First-principles data

film of tetragonal Zr3Te(101) on monoclinic Ag2SiS3(10-1) / r2SCAN+rVV10 with HSE06 band edges (remark: this method failed a lab check: a barrier's change between two metals on one substrate) / Schottky barrier to the conduction band: 0.963 eV / Schottky barrier to the valence band: 1.54 eV
As1 Ba2 F2 Mg2 Sb1 (P4mm) / GGA-PBEsol (remark: without LO-TO splitting) / highest Γ-point phonon frequency: 300 cm-1
Ca5In6 (Immm) / r²SCAN / unscreened intraband plasma energy: 4.77 eV / lowest unscreened intraband plasma energy over electric-field directions: 2.81 eV / lowest plasmon energy: 11.02 eV / plasmonic quality factor −ε1/ε2 at 633 nm: 0.80 / absorptance averaged over the solar spectrum in the opaque limit: 33 % / T_vis of a 10 nm film: 36 %
As3 Ca2 Ni4 Pt1 (P-4m2) / r²SCAN / N(EF): 0.70 per eV per atom
Al6 Pt1 Y2 (P-3m1) / r²SCAN / imaginary part of the interband dielectric function at 0.5 eV: 70 / imaginary part of the interband dielectric function at 0.75 eV: 44 / imaginary part of the interband dielectric function at 1 eV: 43 / imaginary part of the interband dielectric function at 1.25 eV: 32 / imaginary part of the interband dielectric function at 1.5 eV: 28 / imaginary part of the interband dielectric function at 2 eV: 24
Ba6Te3Se2S (C2/m) / r2SCAN+rVV10 / heat of formation: -2.2 eV per atom
Cu1 La5 O7 S5 Ti2(101) surface (Pnma), Cu-terminated, with O beneath / r²SCAN / shift of the outer Cu atoms toward the vacuum, relative to the slab midplane: -0.60 angstrom
In3AlAs3Sb (Pm) / WC (remark: doubtful: it includes the strain energy of another functional's geometry) / heat of formation: -0.2 eV per atom
Mg3 N1 Sb1 (Pm-3m) / HSE / calculated Eg (direct): 1.56 eV; vs lab value: Mg3 N1 Sb1 (Pm-3m): smallest direct gap 1.3 eV (film, 295 K, optical absorption onset)
N2 Pd1 Y2 (I4/mmm) / r²SCAN / electric field gradient (EFG) Vzz at yttrium nuclei: 8.48 ×10²¹ V/m² / ηQ(Y): 0.00 / electric field gradient (EFG) Vzz at nitrogen nuclei: 3.57 ×10²¹ V/m² / ηQ(N): 0.00 / magnitude of the N quadrupole coupling constant: 1.77 MHz / highest ν_NQR(N): 1.32 MHz
Al2 Ga1 S3 (C2/m) / SevenNet-0+D3(BJ) (machine-learned potential) (remark: without LO-TO splitting) / highest Γ-point phonon frequency: 419 cm-1
Ca1 Cu4 Mg1 O6 (Pmm2) / GGA-PBEsol / mass density: 5.281 g/cm3 / mean nearest-neighbour distance: 1.935 angstrom / a-axis lattice constant: 3.984 angstrom / b: 9.983 angstrom / lattice constant c: 3.278 angstrom / mean bond length between the Mg site and its 6 nearest neighbours: 2.122 angstrom